DFT results

When a (100)-oriented surface of Y4ZnGa3 (Imm2, #44) (6.0 Å thick film) is calculated with r2SCAN+rVV10, the E_vac − E_F is 3.25 eV. We ran r2SCAN+rVV10 on tetragonal RbAlF4(100) grown on wurtz-kesterite Ag2ZnSiS4(010) and found that its interfacial work of separation is 0.37 J m⁻², its closest atomic contact across the interface is 2.06 Å and its interfacial dipole energy is -1.65 eV. When Ge on Al's site in wurtzite AlN (P63mc) is calculated with r2SCAN with HSE06 band edges, the unpaired-spin count for q = +1 is 0.00, the unpaired-spin count for q = 0 is 1 and the unpaired-spin count for q = -1 is 0.00. We ran DFT (r2SCAN) on Zr3TiSn4O12 (Pm, #6) and found that its ΔE_f is -2.60 eV per atom. When Y3Sc3CuSi2 (P-62m, #189) is calculated with PET-MAD-S 1.6 (machine-learned potential), the bulk elastic modulus is 69 GPa. When BiCuO2 (Immm, #71) is calculated with DFT (r2SCAN) (remark: elastically unstable), the elastic constant C11 is 96.3 GPa, the elastic constant C12 is 46.2 GPa, the elastic constant C13 is 64.0 GPa, the elastic constant C22 is 137 GPa, the elastic constant C23 is 12.7 GPa and the elastic constant C33 is 185 GPa. We ran r2SCAN + spin-orbit coupling on hole carriers in K2SiAs2 (Ibam, #72) and found that its (PF/τ)_max (300 K) is 9.4 ×10¹⁰ W/(m K² s), its (PF/τ)_max (600 K) is 21 ×10¹⁰ W/(m K² s) and its (PF/τ)_max (900 K) is 27 ×10¹⁰ W/(m K² s). We ran DFT (r2SCAN) on Mg2Hf2VN5 (C2/m, #12) and found that its shear modulus is 162 GPa and its modulus of elasticity in tension is 387 GPa. When TiNbMnRu (P4mm, #99) is calculated with DFT (r2SCAN), the C_abs/V of a small sphere in water (400–700 nm) is 7.0 μm²/μm³ and the C_abs/V of a small sphere in water (700–1350 nm) is 2.8 μm²/μm³. We ran r2SCAN+rVV10 on amorphous Si69H31 at 1.891 g/cm³ (remark: a learned potential made the glass) and found that its glass-limit thermal conductivity at room temperature from Cahill's formula is 0.97 W/m·K, its glass-limit thermal conductivity from Cahill's formula for T ≫ Θ_D is 1.1 W/m·K, its v_L is 6.21 km s⁻¹ and its shear sound velocity is 3.65 km s⁻¹. We ran DFT (r2SCAN) on Ag2V2O7 (C2/m, #12) (remark: With all its spins parallel, the crystal lies 29 meV per spin above this order in r2SCAN, which is far less than in the model. So its spins don't follow the model, and none of these values can be relied on) and found that its T_N is 97 K, its magnetic ordering temperature in the mean-field approximation is 234 K, its θ_CW is -224 K, its magnon bandwidth is 188 meV, its maximum magnon velocity v_max is 100 km s⁻¹ and its slowest magnon speed is 18 km s⁻¹. We ran DFT (r2SCAN) on GeSi (P2_1, #4) and found that its K/G is 1.34, its v_l is 6.56 km s⁻¹, its shear wave velocity is 4.01 km s⁻¹, its average sound velocity is 4.43 km s⁻¹, its Debye temperature is 475 K and its theoretical minimum κ_L is 1.1 W/m·K. When Ba6Mg7 (R-3m, #166) is calculated with DFT (r2SCAN), the cell volume per atom is 39.1 A^3/atom. When Rb2Cu3PaCl12 (C2/m, #12) is calculated with r2SCAN+U+rVV10, the computed band gap E_g is 0.00 eV. We ran HISS on TlSiS3 (P-31m) (+1% biaxial strain in the (0001) plane) and found that its computed E_g^dir is 1.783 eV. When Sc3Ag (Imma) is calculated with DFT (r2SCAN), the Bader volume averaged over Sc sites is 15.5 Å3 and the Bader volume averaged over Ag sites is 38.3 Å3. When Ge_Sb in RhSb2 (P2_1/c, #14) (lattice site 4e (0.16, 0.14, 0.83), growth environment where the defect forms most readily) is calculated with r2SCAN with HSE06 band edges, the defect formation energy of the 0 charge state for E_F at the valence band edge is 0.44 eV and the defect formation energy of the -1 charge state for E_F at the valence band edge is 0.45 eV. When Y2Mg3 (P4/mmm, #123) is calculated with DFT (r2SCAN), the interband contribution to ε_2 at 0.5 eV is 80, the interband contribution to ε_2 at 0.75 eV is 50, the interband contribution to ε_2 at 1 eV is 37, the interband contribution to ε_2 at 1.25 eV is 29, the interband contribution to ε_2 at 1.5 eV is 25 and the interband contribution to ε_2 at 2 eV is 16. When C_O in 2H delafossite AgCoO2 (at the chemical potential limit most favorable to the defect) is calculated with r2SCAN with HSE06 band edges, the defect formation energy of the -1 charge state for E_F at the valence band edge is 7.55 eV and the defect formation energy of the -2 charge state for E_F at the valence band edge is 9.98 eV. We ran DFT (r2SCAN) on La3MgPt2AuIn2 (Amm2, #38) and found that its interband contribution to ε_2 at 3 eV is 10 and its interband contribution to ε_2 at 5 eV is 7.6. When F on S's site in Cu2B2SeS3 (C2) (site 4c at 0.25 0.77 0.31) is calculated with hybrid DFT (HSE06), the E(+/0) - E_VBM is 1.75 eV, the E_CBM - E(+/0) is 0.82 eV, the E(0/−) - E_VBM is 1.79 eV and the E_CBM - E(0/−) is 0.78 eV. We ran hybrid DFT (HSE06) on orthorhombic YInO3 ((001) in-plane biaxial strain of -1.5%) and found that its computed band gap E_g is 4.42 eV. Experiment gives unstrained YInO3 (P63cm) a band gap of 3.8 eV (powder, diffuse reflectance edge). When a (110)-oriented surface of Fe2CrAl (F-43m, #216) is calculated with DFT (r2SCAN), the surface energy σ is 2.06 J m⁻². We ran DFT (r2SCAN) on Mg3Ir (P6_3cm, #185) and found that its ρ (I ∥ a) at room temperature is 12 uOhm cm and its c-axis resistivity at room temperature is 13 uOhm cm.